Computed values

Within r2SCAN, Al7Ba3Cu2 in R-3m is found to have a states at the Fermi level per eV per atom of its element (Ba 5d) of 0.49, a states at the Fermi level per eV per atom of its element (Cu 3d) of 0.097 and a states at the Fermi level per eV per atom of its element (Al 3p) of 0.39.
Within PBEsol, CuF4Ge in C2/c (at 9 GPa) is found to have a largest spin moment on one atom of 0.556 μB.
Mg8Ni2Pt in C2/m was studied in r2SCAN, where its elastic constant (C46) equals 1.4 GPa.
Within PBEsol, the point defect Li(Mg) in B2CoMg2Rh5 in P4/mbm (1 in 8) is found to have a density of states within about 0.4 eV of the Fermi level of 0.572 states/eV per atom, a spin polarisation near the Fermi level of -32.47 %, a net spin moment of the cell of 11 μB and a largest spin moment on one atom of 2.032 μB.
Ba2InAlO5 in P63/mmc was studied in r2SCAN, where its electrons per atom (filled shells, Ba 5p) equals 5.9, its band centre from the valence band top (filled shells, Ba 5p) equals -11.21 eV, its electrons per atom (filled shells, In 5s) equals 0.5, its band centre from the valence band top (filled shells, In 5s) equals -5.31 eV, its electrons per atom (filled shells, In 5p) equals 0.8 and its band centre from the valence band top (filled shells, In 5p) equals -3.27 eV.
PdAg2S in Cmcm was studied in r2SCAN with spin–orbit coupling (remark: The undoped crystal's own electrons and holes change the coefficient by 10 μV/K or more up to 10²¹ per cm³ at 300 K, up to 10²¹ at 600 K and up to 10²¹ at 900 K, and the second set's often at heavier doping and lower temperature too. Those values, of which some even have their sign reversed, hang on the overlap, and on giving electrons and holes the same relaxation time. r2SCAN can close a real gap. HSE06 gives these bands no gap), where its undoped Seebeck coefficient with scattering by density of states (300 K) equals 6 μV/K, its undoped Seebeck coefficient with scattering by density of states (600 K) equals 9 μV/K and its undoped Seebeck coefficient with scattering by density of states (900 K) equals 7 μV/K.
Within r2SCAN+U, CrO(PO4) in Cc is found to have an electrons per atom (filled shells, Cr 3d) of 3.9, a band centre from the valence band top (filled shells, Cr 3d) of -4.13 eV, an electrons per atom (filled shells, P 3p) of 1.0, a band centre from the valence band top (filled shells, P 3p) of -5.57 eV, an electrons per atom (filled shells, O 2p) of 4.8 and a band centre from the valence band top (filled shells, O 2p) of -3.38 eV.
Within rVV10, BeSe in P4/nmm (-0.5% uniaxial strain along [100]) (remark: without LO-TO splitting) is found to have a highest zone-center phonon frequency of 593 cm⁻¹. Measurements on BeSe (F-43m) find a highest zone-centre phonon of 501 cm⁻¹ (film, Raman scattering).
Within r2SCAN+rVV10, the (110) surface of CrRu5Al4 in P4/mmm (4.2 Å film) (remark: doubtful) is found to have a density of states within about 0.2 eV of the Fermi level of 0.810 states/eV per atom, a spin polarisation near the Fermi level of -3.03 % and a largest spin moment on one atom of 2.774 μB.
Li3Cd2RuO6 in C2/m was studied in r2SCAN shifted to the HSE06 gap, where its refractive index at long wavelengths equals 2.25, its electronic permittivity equals 5.06, its refractive index at 589 nm equals 2.44, its birefringence at long wavelengths equals 0.208, its birefringence at 589 nm equals 0.331 and its onset of direct absorption at 1 per μm equals 2.63 eV.
Within r2SCAN, Ca5MgAg4 in P4/mmm is found to have a mean Bader basin volume (Ca) of 15.7 Å³, a mean Bader basin volume (Mg) of 40.5 Å³ and a mean Bader basin volume (Ag) of 35.8 Å³.
Within r2SCAN, Al11Ga in P6/mmm is found to have a resistivity times mean free path along worst axis of 6.92 ×10⁻¹⁶ Ω m².
HfP5Sc4 in Immm was studied in r2SCAN, where its interband ε2 (3 eV) equals 12 and its interband ε2 (5 eV) equals 9.6.
Within r2SCAN+D4, Y3Bi2I2 in R-3m is found to have a barrier to sliding of 0.93 meV/Å² and a barrier to sliding, at the harder gap if there are two of 0.93 meV/Å².
Within r2SCAN+rVV10, cubic Nb(100) on cubic SrS(100) is found to have a shortest distance across of 2.64 Å and an interface dipole of 1.60 eV.
Within r2SCAN shifted to the HSE06 gap, Cs2F12Hg3Li in R-3 is found to have a refractive index at 589 nm (across c) of 1.77 and a refractive index at 589 nm (along c) of 2.01.
Within GW (G0W0@r2SCAN), Hg2Pb2SeTe3 in P-4m2 is found to have a calculated smallest direct gap of 1.266 eV.
Ag5Sn3 in Cmcm was studied in r2SCAN, where its volume equals 20.8 Å³ per atom.
Within PBEsol, Cd5Sn3 in P4/mmm (on the lattice of In5Sn3) (remark: doubtful) is found to have a density of states within about 0.2 eV of the Fermi level of 0.427 states/eV per atom.
Within r2SCAN, Nb4Al in Fmmm is found to have a nearest neighbours (Nb–Al) of 2.79 Å and a nearest neighbours (Nb–Nb) of 2.80 Å.
Ga4N2PAs in Pm was studied in HSE06, where its lowest optical phonon at the zone centre (negative if imaginary) equals 66.19 cm⁻¹.
Bi4SiTe7 in P-3m1 (+0.75% biaxial strain in the (0001) plane) was studied in EV93, where its calculated smallest direct gap equals 0.700 eV.
Ca3Na3O8Os in R-3m was studied in r2SCAN, where its volume equals 14.0 Å³ per atom.
MgNiO4Sn in Imma (at 300 K) was studied in r2SCAN+U, where its cubic forces at classical thermal displacements percent of harmonic equals 15, its four phonon percent of heat carrying phonons scattering equals 3 and its tunnelling percent of conductivity equals 1.
a GeNaNd3S7(11-20) slab in P63 (top layer Nd, then S) was studied in r2SCAN (remark: 4f levels left out), where its filled surface states above valence top equals 0.41 eV, its empty surface states below conduction bottom equals 0.57 eV and its tensile surface stress averaged over directions equals 0.0 N/m.
Within MS2, an AcHO2(100) slab in P21 (17.0 Å film) is found to have a calculated smallest direct gap of 3.607 eV.
P5Sc in P21/m was studied in r2SCAN, where its field gradient Vzz (Sc) equals 2.93 ×10²¹ V/m², its field gradient's asymmetry (Sc) equals 0.02, its quadrupole coupling size (Sc) equals 15.6 MHz and its highest NQR line (Sc) equals 3.34 MHz.
HRbSn in P21/m was studied in PBEsol, where its transverse speed of sound in a polycrystal equals 1.441 km/s and its elastic Debye temperature equals 155.1 K.
Within r2SCAN, IrMgRhZr in F-43m is found to have a colour CIELAB (L*) of 74, a colour CIELAB (a*) of 2, a colour CIELAB (b*) of 11 and a colour CIELAB (C*) of 11.
Within r2SCAN, La3S6Sc in Pnnm (at 300 K) is found to have a frequency below which heat is carried in 100 nm grains (50%) of 61 cm-1 and a frequency below which heat is carried in 100 nm grains (90%) of 149 cm-1.
Zr18Hf8.7La8O65.3 glass was studied in r2SCAN+rVV10 (remark: a learned potential made the glass), where its electronic dielectric constant equals 4.47 and its static dielectric constant equals 23.5.
Within r2SCAN+rVV10, Pnma PtSi(100) on P213 PtAl(111) is found to have a work of separation of 3.55 J/m², a shortest distance across of 2.30 Å and a contact potential of 0.531 eV.